* B68C32 glass (1.972 g/cc): r²SCAN+rVV10 (remark: a learned potential made the glass) Cahill-Pohl minimum thermal conductivity at 300 K 1.7 W/(m K), Cahill-Pohl minimum thermal conductivity at high temperature 3.1 W/(m K), longitudinal speed of sound 11.4 km/s, transverse speed of sound 6.82 km/s
* HfTi2VO8 (Cm), neutral O vacancy (site 3 of 8), 36-atom cell: r²SCAN+D3(BJ) net spin moment of the cell 5 μB, largest spin moment on one atom 1.423 μB
* PdY (Cmcm), -2.4% uniaxial strain along [010]: MACE-MPA-0 (machine-learned potential) lowest optical phonon at the zone centre (negative if imaginary) 90.27 cm⁻¹
* Nb2Ba2O7 (Cmc2_1): r²SCAN nearest neighbours (Nb–O) 1.80 Å, nearest neighbours (Ba–O) 2.58 Å
* Ga2Pt3Mg (P6_3/mmc): r²SCAN density 13.22 g/cm³, energy above competing phases 1 meV/atom, cohesive energy 4.85 eV/atom, states at Fermi level 0.24 per eV per atom
* Hf2Zr2C3O (R-3m): HSE06 volume 13 Å³ per atom
* TiAg2F7 (C2/c): r²SCAN largest spin moment within a sphere 0.31 μB, best other order less best altermagnet -79 meV per magnetic atom
* SnMn2ZnO6 (R3): HSE06 calculated least direct gap 1.65 eV, calculated band gap with spin-orbit coupling 1.52 eV
* Ba8SrPt4 (C2/m): r²SCAN plasma frequency 1.76 eV, rms Fermi velocity 3.29 ×10⁵ m/s, resistivity times mean free path 54.2 ×10⁻¹⁶ Ω m², lowest plasma frequency 1.44 eV, highest plasma frequency 2.03 eV, resistivity times mean free path along best axis 40.9 ×10⁻¹⁶ Ω m²
* BaSb2Se4 (P2_1/c), interstitial hydrogen atom: r²SCAN+rVV10 with HSE06 band edges transition level above valence band (+1/-1) 1.00 eV, transition level below conduction band (+1/-1) 0.65 eV
* AlLu2Si2 (Immm): PBEsol volume 19 Å³ per atom; vs experimental value: volume 19.07 Å³/atom (diffraction)
* Hf0.3333O0.6667 glass, selenium at the oxygen position: HSE06 (remark: this method failed its lab check; a learned potential made the glass) standard deviation over sites of the transition level above valence band (+2/+1) 0.39 eV, standard deviation over sites of the transition level above valence band (+1/0) 0.09 eV, standard deviation over sites of the transition level above valence band (0/-1) 0.29 eV, standard deviation over sites of the transition level above valence band (+2/0) 0.19 eV
* Nb4Mn3Fe (Pmmm): r²SCAN bulk modulus 219 GPa
* HP3-silicon(IV) sulfide: optB86b-vdW calculated smallest direct gap 3.017 eV
* GaCaSr2N3 (P4/mmm), +1.8% shear strain between [110] and [001]: PET-OMat-S (machine-learned potential) lowest optical phonon at the zone centre (negative if imaginary) 36.99 cm⁻¹
* Re4Ge7 (P-4c2): r²SCAN with spin–orbit coupling valence spin splitting 0.00 meV, conduction spin splitting 0.00 meV
* Ir2CuTe4 (Fd-3m): r²SCAN mean Bader charge (Cu) 0.19 e, mean Bader charge (Ir) -0.34 e, mean Bader charge (Te) 0.12 e
* RbNa2TaO4 (I-42m): r²SCAN electron mass (in the ab plane) 0.56 m_e, electron mass (along c) 0.60 m_e
* WZn2MgO6 (R3): HSE06 calculated band gap 4.2 eV
* Cu3FeHf4 (Pmmm), +2.4% biaxial strain in the (001) plane: PBEsol magnetic moment 0.0 μB per atom
* RuNiY6 (Pmc2_1): r²SCAN site moments (Ni) 0.04 μB
* AgAsTeO6 (P-31c), hole carriers: HSE06 with spin–orbit coupling highest power factor over relaxation time (300 K) 49 ×10¹⁰ W/(m K² s), highest power factor over relaxation time (600 K) 63 ×10¹⁰ W/(m K² s)
* Ba4Au5Ge3 (Cm), neutral Ge vacancy (next to 3 Au), 36-atom cell, from the pure elements: r²SCAN formation energy 1.2 eV
* ordered TlI0.8Br0.2 (Immm): r²SCAN shifted to the HSE06 gap with spin–orbit coupling calculated onset above band gap 0.02 eV, onset of direct absorption at 10 per μm 2.94 eV, direct absorption at 589 nm 0.00 per μm, efficiency of an ideal solar cell 0.5 μm thick by direct absorption 16.8 %
* ZnYAsO (P4/nmm), at 600 K: r²SCAN frequency below which heat is carried (50%) 72 cm-1, frequency below which heat is carried (90%) 423 cm-1
* AlCuTeS (I2_12_12_1), hole carriers: r²SCAN with spin–orbit coupling (remark: The undoped crystal's own electrons and holes change the coefficient by 10 μV/K or more up to 10¹⁸ per cm³ at 900 K, and the second set's often at heavier doping and lower temperature too. Those values hang on the gap, and on giving electrons and holes the same relaxation time. r2SCAN usually makes a gap too narrow. HSE06 gives these bands a gap of 1.65 eV) Seebeck coefficient at 600 K (doping 1e+18 per cm³) 713 μV/K, Seebeck coefficient at 600 K (doping 1e+19 per cm³) 516 μV/K, Seebeck coefficient at 600 K (doping 1e+20 per cm³) 331 μV/K, Seebeck coefficient at 600 K (doping 1e+21 per cm³) 167 μV/K
* Sn2NpTlCl8 (P-1): r²SCAN+rVV10 sizes of spin moments (with spin-orbit coupling, Np) 3.55 μB, net spin moment (with spin-orbit coupling) 3.88 μB per formula unit
* SbO2F (Cc): r²SCAN elastic constant (C44) 98.6 GPa, elastic constant (C55) 116 GPa, elastic constant (C66) 74.1 GPa, elastic constant (C15) 62.7 GPa, elastic constant (C25) -51.0 GPa, elastic constant (C35) 26.6 GPa
* RuMnY2Si2 (P-4m2): r²SCAN resistivity times mean free path along worst axis 34.6 ×10⁻¹⁶ Ω m², spin polarisation of current 15 %
* indium orthoniobate (InNbO4) (Cmmm): r²SCAN shifted to the HSE06 gap refractive index at long wavelengths 2.17, electronic permittivity 4.69, refractive index at 589 nm 2.23, birefringence at long wavelengths 0.232, birefringence at 589 nm 0.252, Abbe number 24
* Li2PO2N (Cmc2_1), hole carriers: r²SCAN with spin–orbit coupling (remark: The holes are so heavy that they may hop rather than move in bands, which the calculation assumes) Seebeck coefficient at 300 K (doping 1e+18 per cm³) 825 μV/K, Seebeck coefficient at 300 K (doping 1e+19 per cm³) 626 μV/K, Seebeck coefficient at 300 K (doping 1e+20 per cm³) 429 μV/K, Seebeck coefficient at 300 K (doping 1e+21 per cm³) 238 μV/K
* Sr3Zr2O7 (Cmcm): r²SCAN density 5.21 g/cm³, energy above competing phases 12 meV/atom, cohesive energy 6.53 eV/atom